Calculated properties

Task: estimate the an optimally tuned hybrid (PBE-based, with a spin-orbit correction) result for ordered Mg0.5Zn0.5SiO3 [No. 61].
Answer: calculated lowest direct band gap minus fundamental band gap from the optimally tuned hybrid 0.00 eV

Q: What does PBEsol give for AlGaN2 [R-3m]?
A: The average electron effective mass is 0.32 m₀.

Q: What does PBE+D3(BJ) give for a sheet of BiBr3 [C2/m] (2 layers)?
A: The energy of cleavage is 0.18 J m⁻².

Q: What does Boltzmann equation in PBEsol give for CeGaSbO6 [No. 149]?
A: The average lattice thermal conductivity at 300 K from the Boltzmann transport equation (PBEsol) is 9.44 W/m·K.

Task: estimate the LDA result for TaW2 [No. 139].
Answer: density of states N(E) averaged over approximately EF ± 0.2 eV 0.367 states/eV per atom and average band velocity magnitude at EF 8.347 10⁵ m/s

Q: What does r²SCAN give for Ac2PtSi [No. 225]?
A: The theoretical density is 10.00 g/cm3, the cohesive energy (E_coh) is 5.12 eV/atom and the DOS(EF) is 0.022 per eV per atom.

Task: estimate the HSE06 result for bismuth niobate [No. 15].
Answer: calculated lowest direct bandgap 3.75 eV
In the lab, BiNbO4 (P-1) shows an optical gap of 3.36 eV (at an unstated temperature, by diffuse reflectance, on a polycrystal).

Q: What does derived from perturbation theory for the dielectric response (r²SCAN) give for BiInTe3 [No. 160]?
A: The greatest of the three principal refractive indices is 3.69 and the mean Born dynamical charge on In is 2.69 e.

Task: estimate the r²SCAN+rVV10 result for GdFeC2 [No. 38].
Answer: theoretical density 7.84 g/cm3, ΔE vs. competing phases 10 meV atom⁻¹, cohesive energy (E_coh) 6.41 eV/atom and DOS(EF) 0.34 per eV per atom

Q: What does r²SCAN give for zinc cyanamide [No. 119]?
A: The theoretical density is 3.37 g/cm3, the ΔE vs. competing phases is 5 meV atom⁻¹ and the cohesive energy (E_coh) is 4.81 eV/atom.

Task: estimate the r²SCAN result for Ag2GeMoO6 [R3].
Answer: theoretical density 6.37 g/cm3, ΔE vs. competing phases 89 meV atom⁻¹ and cohesive energy (E_coh) 4.61 eV/atom

Task: estimate the rSCAN result for ZrTa7C8 [No. 10].
Answer: calculated band gap Eg 0.00 eV